DFT results

crystal  space group  method  remark  result  lab value
GaB  P1  DFT (r2SCAN)  -  mass per unit volume 4.92 g/cm3; decomposition energy ΔEd (compound minus competing phases) 66 meV per atom; cohesive energy (E_coh) 4.45 eV/atom; electronic DOS g(EF) 0.14 per eV per atom  -
Pb₂InRh₃  Cmmm  DFT (PBEsol)  -  mass per unit volume 13.10 g/cm3; decomposition energy ΔEd (compound minus competing phases) 142 meV per atom; electronic DOS g(EF) 0.82 per eV per atom  -
amorphous Al₂O₃/La₂O₃-doped HfO₂ (14.8 mol% Al₂O₃ and 8.6 mol% La₂O₃)  -  r²SCAN+rVV10  a learned potential made the glass  mass density ρm 7.860 g/cm3; E-modulus 138.700 GPa; average cation coordination number 6.149; bond length averaged over all bonds 2.130 Å; ΔEf -3.642 eV/atom  -
CaPtC₄N₄  I4/m  r²SCAN+rVV10  -  mass per unit volume 3.05 g/cm3; decomposition energy ΔEd (compound minus competing phases) 269 meV per atom; cohesive energy (E_coh) 6.00 eV/atom  -
Co₂₀VTa₂B₆  Fm3̄m  DFT (r2SCAN)  -  mass per unit volume 9.61 g/cm3; decomposition energy ΔEd (compound minus competing phases) 35 meV per atom; cohesive energy (E_coh) 5.47 eV/atom; electronic DOS g(EF) 0.88 per eV per atom  -
Rb2CaH4  I4/mmm  DFT (PBEsol)  -  mass per unit volume 2.487 g/cm3; nearest-neighbor distance averaged over all atoms 2.419 Å; lattice constant a 4.438 Å; cell parameter along the c axis 14.58 Å; Ca-site bond length averaged over the 6 nearest neighbours 2.240 Å  a = 4.507, c = 14.863 Å (diffraction)
amorphous Fe₇₇B₁₂Zr₁₁  -  DFT (r2SCAN)  a learned potential made the glass  mass density ρm 7.331 g/cm3; ΔEf 0.039 eV/atom  -
ZnNiCoO₄  Imma  DFT (PBEsol)  -  mass per unit volume 6.162 g/cm3; nearest-neighbor distance averaged over all atoms 1.899 Å; lattice constant a 5.662 Å; b lattice parameter 5.693 Å; cell parameter along the c axis 8.260 Å; Ni-site bond length averaged over the 6 nearest neighbours 1.950 Å  -
MoBe₄O₇  F4̄3m  DFT (r2SCAN)  -  mass per unit volume 3.72 g/cm3; decomposition energy ΔEd (compound minus competing phases) 65 meV per atom; cohesive energy (E_coh) 6.00 eV/atom  -
Y2GdScS6  C2/m  DFT (PBEsol)  -  mass per unit volume 4.441 g/cm3; nearest-neighbor distance averaged over all atoms 2.617 Å; lattice constant a 12.07 Å; b lattice parameter 3.724 Å; cell parameter along the c axis 9.541 Å; lattice parameter β (conventional cell) 93.38 degrees  -
Ba₂Ge₃Sn  Pmm2  DFT (PBEsol)  -  mass per unit volume 5.813 g/cm3; nearest-neighbor distance averaged over all atoms 2.891 Å; lattice constant a 4.555 Å; b lattice parameter 4.791 Å; cell parameter along the c axis 8.001 Å; Ge-site bond length averaged over the 3 nearest neighbours 2.620 Å  -
W₂SiAs  P6̄m2  DFT (r2SCAN)  -  mass per unit volume 12.59 g/cm3; cohesive energy (E_coh) 5.86 eV/atom; electronic DOS g(EF) 0.464 per eV per atom  -
Cu3SbS3  P212121  DFT (r2SCAN)  -  mass per unit volume 5.06 g/cm3; decomposition energy ΔEd (compound minus competing phases) 39 meV per atom; cohesive energy (E_coh) 3.57 eV/atom  Cu3SbS3 (skinnerite, monoclinic, P21/c): density = 5.07 g/cm³ (single crystal)
Sn₂Ni₈CoS₂  I4̄m2  DFT (r2SCAN)  -  mass per unit volume 8.14 g/cm3  -
Na₄O₆  R3c  DFT (r2SCAN)  -  mass per unit volume 2.65 g/cm3; decomposition energy ΔEd (compound minus competing phases) 6 meV per atom; cohesive energy (E_coh) 3.12 eV/atom  -
amorphous Li₂O-doped SiO₂ (11.7 mol% Li₂O)  -  r²SCAN+rVV10  a learned potential made the glass  mass density ρm 2.285 g/cm3; E-modulus 63.283 GPa; average cation coordination number 3.917; bond length averaged over all bonds 1.689 Å; ΔEf -2.901 eV/atom  -
amorphous Mg50Si50 oxide  -  r²SCAN+rVV10  a learned potential made the glass  mass density ρm 2.738 g/cm3; E-modulus 90.130 GPa; average cation coordination number 4.400; bond length averaged over all bonds 1.846 Å; ΔEf -2.981 eV/atom  -
Ga₄Si₂As₂TeSe₃  P3m1  vdW-DF3-opt2  -  mass per unit volume 4.71 g/cm3; decomposition energy ΔEd (compound minus competing phases) 39 meV per atom  -
amorphous ZrO₂-La₂O₃-Al₂O₃ (24.8 mol% La₂O₃ and 21.2 mol% Al₂O₃, balance ZrO₂)  -  r²SCAN+rVV10  a learned potential made the glass  mass density ρm 5.271 g/cm3; E-modulus 115.844 GPa; average cation coordination number 6.140; bond length averaged over all bonds 2.216 Å; ΔEf -3.598 eV/atom  -
AlGaAs₂  P3m1  hybrid DFT (HSE06)  -  mass per unit volume 4.462 g/cm3; nearest-neighbor distance averaged over all atoms 2.458 Å; lattice constant a 4.008 Å; cell parameter along the c axis 19.78 Å; As-site bond length averaged over the 4 nearest neighbours 2.461 Å  -
In₄Zn₃Ba₂Ge  P4̄m2  DFT (r2SCAN)  -  mass per unit volume 6.46 g/cm3  -
In₂SiF₆  C2/m  DFT (r2SCAN)  -  mass per unit volume 4.29 g/cm3; decomposition energy ΔEd (compound minus competing phases) 10 meV per atom; cohesive energy (E_coh) 4.39 eV/atom  -
Zr₃B₄S  R3̄m  DFT (r2SCAN)  -  mass per unit volume 6.00 g/cm3; decomposition energy ΔEd (compound minus competing phases) 85 meV per atom; cohesive energy (E_coh) 6.78 eV/atom; electronic DOS g(EF) 0.19 per eV per atom  -
Ti2Ta2O9  I41/amd  DFT (r2SCAN)  -  mass per unit volume 6.05 g/cm3; decomposition energy ΔEd (compound minus competing phases) 12 meV per atom; cohesive energy (E_coh) 7.10 eV/atom  -